Formula & Symmetry & Case & Method & Remark & Result & experimental value \\
\hline
SrCaRu$_2$Si$_2$ & P4mm & - & r²SCAN & - & reflectance (450 nm) 37 %; reflectance (550 nm) 42 %; reflectance (633 nm) 36 %; reflectance (650 nm) 37 % & - \\
MoW$_2$N$_6$ & C222 & at 1 GPa & HSE06 & - & calculated smallest direct gap 1.599 eV & - \\
BaLa$_2$In$_2$S$_7$ & Pbam & - & RPBE & - & formation energy -1.48 eV/atom & - \\
BaAg$_2$SiTeS$_3$ & P1 & - & r²SCAN+rVV10 & - & formation energy -0.94 eV/atom & - \\
zircon (ZrSiO$_4$) & - & Si monovacancy ($\mathrm{V_{Si}}$) & r²SCAN & the host may rearrange around v_Si(-1); v_Si can rearrange into a lower defect & metastable transition level above valence band (-1/-2) 2.39 eV & - \\
AgZnNi2F8 & C2/m & - & r²SCAN+U & - & elastic constant (C11) 203 GPa; elastic constant (C12) 32.2 GPa; elastic constant (C13) 102 GPa; elastic constant (C22) 177 GPa; elastic constant (C23) 85.2 GPa; elastic constant (C33) 181 GPa & - \\
Cu$_3$GaCr$_8$Se$_{16}$ & R3m & - & r²SCAN & - & nearest neighbours (Cu–Se) 2.38 Å; nearest neighbours (Ga–Se) 2.43 Å; nearest neighbours (Cr–Se) 2.50 Å & - \\
PdCr$_2$Te$_4$ & Fd$\bar{3}$m & - & r²SCAN+rVV10 & - & shear modulus 13.0 GPa; Young's modulus 36.6 GPa; Poisson ratio 0.41; density 6.76 g/cm³; hydrostatic bulk modulus 68.2 GPa; universal anisotropy index 1.1 & - \\
Ca$_3$InGa & Cmcm & - & r²SCAN & - & width of hyperbolic range 0.00 eV; mean interband ε2 from 800 to 2500 nm 26 & - \\
Ag$_5$(PO$_4$)Te & P4/nmm & - & r²SCAN & - & bulk over shear modulus 3.46; longitudinal sound speed 3.63 km/s; transverse sound speed 1.66 km/s; mean sound speed 1.87 km/s; Debye temperature 219 K; minimum lattice thermal conductivity 0.60 W/(m K) & - \\
LaRuZn$_2$ & Pnma & - & r²SCAN & metallic, and in good metals electrons carry most of the heat & bulk over shear modulus 3.15; longitudinal sound speed 3.93 km/s; transverse sound speed 1.86 km/s; mean sound speed 2.09 km/s; Debye temperature 231 K; minimum lattice thermal conductivity 0.59 W/(m K) & - \\
HfRhSi & Pnma & - & r²SCAN & - & density 10.97 g/cm³; energy above competing phases -60 meV/atom; cohesive energy 6.61 eV/atom; states at Fermi level 0.64 per eV per atom & - \\
ST12 Ge & - & substitutional Se atom ($\mathrm{Se_{Ge}}$) (site 1 of 2), 1 in 48 & r²SCAN & - & lattice constant a 5.964 Å; lattice constant c 7.142 Å; mean distance from the doped site to its 4 nearest neighbours 2.631 Å; change in volume per atom 0.899 % & - \\
perovskite KCoF$_3$ & - & - & r²SCAN+D4 & - & spin moment of Co 2.58 μB & ordered moment = 3.33 μB (powder, for Co, neutron diffraction) \\
orthorhombic LaYbO$_3$ & Pnma & - & r²SCAN & - & nearest neighbours (Yb–O) 2.20 Å; nearest neighbours (La–O) 2.38 Å & - \\
PbClF(001)/BaHfN$_2$(001) heterojunction & - & - & r²SCAN+rVV10 with HSE06 band edges & - & valence offset (film less substrate) -4.09 eV; conduction offset (film less substrate) -1.94 eV & - \\